DFT results

r2SCANh run on FeO (P42/mmc) finished: volume = 11.9 Å³/atom; vs observed: FeO (R-3m): volume = 10.07 Å³/atom (8 K, diffraction)
r2SCAN run on Hf3TiIn2C2 (P3m1, #156) finished: volume = 17.0 Å³/atom
r2SCAN run on V2Rh9Pd (P4/mmm, #123) finished: volume = 13.6 Å³/atom
r2SCAN run on CrB-type ScGa finished: volume = 19.9 Å³/atom; vs observed: volume = 19.98 Å³/atom (diffraction)
PBEsol run on Hg2Zn5S7 (I-4m2, #119), -2% biaxial strain in the (001) plane finished: volume = 20.5 Å³/atom
r2SCAN run on Hg2MgSe2Te (Immm, #71) finished: volume = 24.5 Å³/atom
r2SCAN run on La8Ga2Si (C2/m, #12) finished: volume = 30.5 Å³/atom
PBEsol run on Cs3RbAu2Sb2 (Pm, #6) finished: volume = 39.4 Å³/atom
r2SCAN run on Ta4ZnC3 (P63/mmc, #194) finished: volume = 12.7 Å³/atom
r2SCAN+rVV10 run on Na2Sn3Br8 (C2/m) finished: volume = 32.5 Å³/atom
PBEsol+U run on Rb2TaMnF6 (Fm-3m, #225) finished: volume = 15.7 Å³/atom
PBEsol run on CdCo7O8 (P3m1, #156) (remark: not the ground state) finished: volume = 11.4 Å³/atom
rVV10 run on Hf3Ti2S5Se5 (Cm, #8), -3% biaxial strain in the (010) plane finished: volume = 22.1 Å³/atom
AM05 run on In2AgZn (P4mm, #99) finished: volume = 20.2 Å³/atom
r2SCAN run on LaAu2 (P6/mmm) finished: volume = 24.3 Å³/atom
LDA run on VZnGa2 (I-4m2, #119), +1.2% uniaxial strain along [001] finished: volume = 13.8 Å³/atom
r2SCAN run on BiAs (Pnma, #62) finished: volume = 29.7 Å³/atom
HSE06 run on PtSiGe (Pmn21, #31) finished: volume = 16.6 Å³/atom
r2SCAN+rVV10 run on Rb2UGeTe4 (P2/m, #10) finished: volume = 36.5 Å³/atom
PET-MAD-S 1.6 (machine-learned potential) run on FrSeO2F (P21/m) (remark: doubtful: it relaxed to a cell whose proportions differ from the given one's by over 8%) finished: volume = 24.4 Å³/atom
r2SCAN+rVV10 run on Sr4AsSe2Cl (I4/mmm) finished: volume = 30.3 Å³/atom
r2SCAN+U+rVV10 run on KPbMnBr6 (P-31c, #163) finished: volume = 34.0 Å³/atom
PBEsol run on In5AlP2As4 (P4mm) finished: volume = 21.2 Å³/atom
r2SCAN run on ReFe6B3 (P63mc, #186) finished: volume = 10.0 Å³/atom
PET-OMAD-S (machine-learned potential) run on In5P4Sb (Imm2, #44) finished: volume = 27.0 Å³/atom
r2SCAN run on GeSiO4 (P2221, #17) finished: volume = 15.3 Å³/atom
r2SCAN run on Ti4GeSi7 (I212121, #24) finished: volume = 14.2 Å³/atom
PBEsol run on Y6P3As2Bi (C2/m) finished: volume = 23.8 Å³/atom
r2SCAN run on Mg2Cd2HgTe5 (Imm2, #44) finished: volume = 34.7 Å³/atom
r2SCAN+U run on Ni17O4(AsO6)2(AsO4)4 (P2/m, #10) finished: volume = 10.3 Å³/atom
r2SCAN+rVV10 run on C16H13BrO (P-1, #2) finished: volume = 9.9 Å³/atom
r2SCAN run on Ni4GeSi3 (Pm, #6) finished: volume = 12.2 Å³/atom